Calculated properties

Crystal & Space group & System & measured & Method & Remark & Result \\
\hline
Sc4RuZnGa2 & R-3m & - & - & r2SCAN meta-GGA & - & real part ε_1 of the complex permittivity for 633 nm light 5.2; Im(ε) at 633 nm 16 \\
CsTlInCl3 & C2/m & - & - & r2SCAN+rVV10 & - & Cs 5p PDOS per atom integrated over occupied states 6.0; occupied Cs 5p band centre relative to the VBM -8.31 eV; Tl 6s PDOS per atom integrated over occupied states 1.8; occupied Tl 6s band centre relative to the VBM -4.64 eV; Tl 6p PDOS per atom integrated over occupied states 0.9; In 5s PDOS per atom integrated over occupied states 1.6 \\
bismuthyl iodate (BiO(IO₃)) & Pca2₁ & - & - & r2SCAN and r2SCAN+rVV10 & - & high-frequency dielectric constant 5.34; ionic dielectric constant 23.0; optical refractive index 2.31; Δn 0.124; normal-incidence reflectivity from ε_∞ 0.157; electronic polarizability 12.5 Å³ per formula unit \\
RbK₂AmV₂O₈ & P3̄m1 & - & - & r2SCAN meta-GGA & - & absolute value of the nuclear quadrupole coupling constant of potassium 1.45 MHz; max. NQR freq. (K) 0.726 MHz; principal EFG component V_zz at the V site -2.64 ×10²¹ V/m²; V quadrupolar asymmetry parameter η_Q 0.00; absolute value of the nuclear quadrupole coupling constant of vanadium 3.32 MHz; max. NQR freq. (V) 0.712 MHz \\
Y₃CSb & P4/mbm & - & - & r2SCAN meta-GGA & - & interband contribution to ε_2 at 3 eV 9.3; interband contribution to ε_2 at 5 eV 7.1 \\
Sr2Pd2In3 & C2/m & - & - & r2SCAN meta-GGA & - & unscreened Drude plasma frequency ħω_p 3.88 eV; minimum unscreened plasma energy over polarizations 3.03 eV; lowest-energy plasmon 10.90 eV; localized surface plasmon resonance quality factor −ε_1/ε_2 at 633 nm 0.43; solar absorptance at zero transmittance 39 %; luminous transmittance of a 10 nm thick film 34 % \\
Rh₄Zn₂GaSi & P4/mmm & - & - & r2SCAN meta-GGA & - & single-crystal elastic constant C11 353 GPa; single-crystal elastic constant C12 156 GPa; single-crystal elastic constant C13 159 GPa; single-crystal elastic constant C33 341 GPa; single-crystal elastic constant C44 96.6 GPa; single-crystal elastic constant C66 95.6 GPa \\
β-Al0.5In0.25Ga1.25O3/β-Al0.5In0.5GaO3 on β-Al0.5In0.25Ga1.25O3(−201) & - & - & - & a dielectric-dependent hybrid + SOC & - & E_c(β-Al₀.₅In₀.₅GaO₃) - E_c(β-Al₀.₅In₀.₂₅Ga₁.₂₅O₃) -0.135 eV; computed energy gap of β-Al₀.₅In₀.₂₅Ga₁.₂₅O₃ 5.127 eV; computed energy gap of β-Al₀.₅In₀.₅GaO₃ 4.773 eV \\
amorphous HfAl2O5 & - & Ir on Al's site & - & HSE06 hybrid DFT & this method missed its lab check; a learned potential made the glass & standard deviation of the site distribution of vertical levels for the -1 to -2 transition, referenced to the valence band top 0.48 eV; standard deviation of the site distribution of vertical levels for the -2 to -1 transition, referenced to the valence band top 0.29 eV \\
antiferrodistortive strontium titanium oxide & - & Ti-site Fe (FeTi) & - & HSE06 hybrid DFT & sensitive to the host's soft mode; the perfect host can distort, which the reference lacks & net spin magnetic moment m_s at defect charge +1 3 Bohr magnetons; net spin magnetic moment m_s at defect charge -1 5 Bohr magnetons; net spin magnetic moment m_s at defect charge -2 4 Bohr magnetons \\
ordered Ba₀.₈Sr₀.₂Te & R3̄m & conduction electrons & - & r2SCAN + SOC & - & (S²σ/τ)_max at room temperature 9.9 ×10¹⁰ W/(m K² s); (S²σ/τ)_max at T = 600 K 22 ×10¹⁰ W/(m K² s); (S²σ/τ)_max at T = 900 K 40 ×10¹⁰ W/(m K² s) \\
Mg2NiBr6 & C2/m & - & - & HSE06+D3 & - & avg. interlayer spacing 6.425 Å \\
Sr₃SnSeS₃ & Pm3̄m & - & - & r2SCAN meta-GGA & - & bulk modulus K 52 GPa \\
K₃BAs₂ & C2/c & - & - & HSE06 hybrid DFT & - & computed E_g 2.1 eV \\
MnNi6As & P4/mmm & - & - & r2SCAN meta-GGA & metallic, and in good metals electrons carry most of the heat & bulk/shear modulus ratio 2.17; longitudinal acoustic velocity 5.87 km s⁻¹; transverse sound velocity 3.14 km s⁻¹; Debye-averaged speed of sound 3.50 km s⁻¹; Debye temp. 466 K; κ_L,min 1.3 W m⁻¹ K⁻¹ \\
BaYbCdSb₂ & Cmc2₁ & - & - & r2SCAN+rVV10 & - & single-crystal elastic constant C11 86.4 GPa; single-crystal elastic constant C12 39.5 GPa; single-crystal elastic constant C13 21.9 GPa; single-crystal elastic constant C22 70.9 GPa; single-crystal elastic constant C23 14.6 GPa; single-crystal elastic constant C33 69.1 GPa \\
GdFeO3-type YTiO₃ & - & - & highest zone-centre phonon = 650 cm⁻¹ (single crystal, 80 K, polarized Raman scattering) & BLYP & without LO-TO splitting & highest phonon wavenumber at q = 0 (without LO–TO splitting) 498 cm-1 \\
CuTaS3 & Pnma & (101) surface, ending in Cu over S & - & r2SCAN meta-GGA & - & lowest empty surface level below the bottom of the conduction band 0.34 eV; average surface stress (f_xx + f_yy)/2 (positive in tension) 0.0 N/m \\
Hf₂Zn₃Al & P6₃/mmc & - & - & r2SCAN meta-GGA & - & lightness in the CIE L*a*b* color space 77; colour parameter a* -1; b* value 4; CIELAB chroma C* 4 \\
AsTe2 & - & (0001) film, about 11 Å thick & - & r2SCAN meta-GGA & - & density of states N(E) averaged over approximately E_F ± 0.2 eV 0.978 states/eV per atom \\
C₄H₁₂AlLi & P2₁/c & - & - & r2SCAN+rVV10 & - & average Bader volume of Li 3.4 Å³; average Bader volume of Al 4.8 Å³; average Bader volume of C 15.3 Å³; average Bader volume of H 7.3 Å³ \\
2H-molybdenum(IV) sulfide & P6₃/mmc & vacancy–F complex (VS–FS) & - & HSE06 hybrid DFT & F_S–v_S(+1) has its parts in two layers & (+/0) charge transition level above the VBM 0.26 eV; (+/0) charge transition level below the CBM 1.17 eV \\
Gd₂Mn₂O₇(211) surface & Fd3̄m & - & - & r2SCAN meta-GGA & - & γ_surf 1.8 J m⁻² \\
ordered CuIn₀.₅Al₀.₅Se₂ & I4̄ & - & - & phonons at Γ and the response to a field (r2SCAN) & - & static relative permittivity supplied to AMSET 11.0; effective PO phonon energy ħω_PO 28 meV \\
η-Ti₄Ni₂N & - & - & - & r2SCAN meta-GGA & metallic, and in good metals electrons carry most of the heat & bulk/shear modulus ratio 2.02; longitudinal acoustic velocity 7.33 km s⁻¹; transverse sound velocity 4.00 km s⁻¹; Debye-averaged speed of sound 4.46 km s⁻¹; Debye temp. 569 K; κ_L,min 1.6 W m⁻¹ K⁻¹ \\
Pd12Ga3Al & P4/mmm & - & - & r2SCAN meta-GGA & - & ρ × λ (worst axis) 11.8 ×10⁻¹⁶ Ω m² \\
TiPt9Pd2 & P4/mmm & neutral Ti-on-Pt antisite (site 1 of 4), 24-atom cell & - & r2SCAN meta-GGA & - & mean outward relaxation of the nearest neighbours around the defect -0.021 Å; greatest distance moved by any host atom 0.046 Å \\
W(110) on CaF2(110) (fluorite structure) & - & - & - & r2SCAN+rVV10 with HSE06 band edges & - & φ_Bn 3.44 eV \\
Rb₂PaOs₃O₁₂ & C2 & - & - & HSE06 hybrid DFT & - & computed minimum direct band gap 0.66 eV \\
Sr₂CdPSb & Cmc2₁ & - & - & DFT (PBEsol) & - & lowest Γ-point phonon frequency excluding acoustic modes (imaginary reported as negative) 48.63 cm-1 \\
Zr₅Ti₇O₂₄ & Pc & - & - & r2SCAN meta-GGA & - & computed E_g 3.6 eV \\
Bi₄InSe₇ & P3̄m1 & - & - & r2SCAN+rVV10 & - & shear modulus G 13.9 GPa; lateral contraction ratio ν 0.31; crystallographic density D_x 7.34 g/cm^3; B 32.3 GPa; bulk/shear modulus ratio 2.37 \\